Simulation summary

According to DFT-r2SCAN, Y<sub>4</sub>In<sub>2</sub>O (space group I4/mmm) has a single-crystal elastic constant C11 of 145 GPa, a single-crystal elastic constant C12 of 45.5 GPa, a single-crystal elastic constant C13 of 36.3 GPa, a single-crystal elastic constant C33 of 120 GPa, a single-crystal elastic constant C44 of 34.0 GPa and a single-crystal elastic constant C66 of 62.2 GPa.
At the r2SCAN+rVV10 level, I4/mmm Bi2O2Se(112) on Pmc21 AlInN2(110) [wurtzite (10-10)] shows a work of separation (WoS) of 1.95 J m⁻², a minimum interfacial distance of 1.83 angstrom and an interface dipole Δ of -0.48 eV.
At the r2SCAN+rVV10 level, F-43m BeTe(110) on I-42d CdSiAs2(110), fit 3 (remark: this method missed its lab check) shows a hole barrier from the film into the substrate of -0.06 eV and an electron barrier from the substrate into the film of 0.86 eV.
According to rVV10, TeOF<sub>2</sub> (space group P1) has a mean atomic volume of 15.8 A^3/atom. Experimentally, TeOF2 (P21) has a volume of 15.07 Å³/atom (diffraction).